DFT results

Compound  Space group  System  experiment  Functional  Calculated electronic band gap [eV]
gallium(III) antimonide (GaSb)  -  -  band gap 0.72 eV (zinc blende, 300 K, optical absorption)  r²SCAN  0.39
CsRb2Rh  Fm-3m  -  -  HSE06  0.67
CuAgAl2S4  I-4  -  -  HSE03  2.82
TaTe2  P63/mmc  -  TaTe2 (C2/m): band gap 0 eV (metallic, no gap)  rev-vdW-DF2  0.00
BaCd3O4  I-42m  -  -  HSE06  1.54
Ti3Ta2MoB4  Amm2  -  -  r²SCAN  0.00
dilithium cyanamide (Li2CN2)  I4/mmm  +3.6% shear deformation between [100] and [001]  -  LDA  3.43
EuHg2Bi  Fm-3m  -  -  HSE06  0.00
Li4SeS2  P4mm  -  -  HSE06  2.01
ordered K0.25Na0.75H  Pm-3m  -  -  PBE  2.93
cubic strontium tin oxide  -  -  SrSnO3 (orthorhombic, Pnma): optical gap 3.88 eV (powder, UV-Vis reflectance)  mBJ  2.49
IrAs3  Im-3  -  -  HSE06  0.76